Computed values

Formula & Space group & expt. & Theory & Remark & Volume per atom [A^3/atom] \\
\hline
Cd3In2Te6 & C2 & - & r2SCAN+rVV10 & - & 34.9 \\
Ca$_2$Ir$_4$InGe$_3$ & P-4m2 & - & r2SCAN & - & 18.7 \\
Li$_2$Al$_2$SeS$_3$ & C2 & - & r2SCAN & - & 20.6 \\
Be$_2$TaN$_3$ & Cmc2$_1$ & - & r2SCAN & - & 9.5 \\
LiTiPdIn & F-43m & - & PBEsol & - & 15.5 \\
Ti$_2$Ni$_6$B & Fm-3m & - & PBEsol & - & 11.0 \\
spinel ZnCo$_2$S$_4$ & - & - & r2SCAN & - & 15.7 \\
EuRhIn & Pnma & - & r2SCAN & - & 22.5 \\
Fe$_6$CoGe & P4/mmm & - & r2SCAN & - & 11.9 \\
tetrafluorogermane & I-43m & volume 16.50 Å³/atom (diffraction) & HSE06+D3 & doubtful: two programs disagree under rev-vdW-DF2 & 16.4 \\
HfTi$_4$Rh & C2/m & - & r2SCAN & - & 17.1 \\
TiCu$_5$ & Cmmm & - & EAM (force field) & doubtful: it relaxed to a cell whose proportions differ from the given one's by over 8% & 13.1 \\
zinc telluride & - & volume 28.22 Å³/atom (diffraction) & SCAN & - & 28.2 \\
Li$_2$Au$_5$Cd & I4/mmm & - & r2SCAN & - & 16.7 \\
Ba$_2$Pt$_6$GaAs & R-3m & - & PET-OMat-S (machine-learned potential) & - & 22.5 \\
Co$_2$GaAl & Fm-3m & - & optB88-vdW & - & 11.7 \\